Mercury has no positive first electron affinity: its atomic anion is unbound.

The first electron affinity of argon is not positive, as its atom forms no stable anion.

What is the first electron affinity of germanium? It is 119 kJ/mol.

Tables give the first electron affinity of indium as 37 kJ/mol.

What is the first electron affinity of lithium? It is 60 kJ/mol.

The measured first electron affinity of gadolinium is 20 kJ/mol.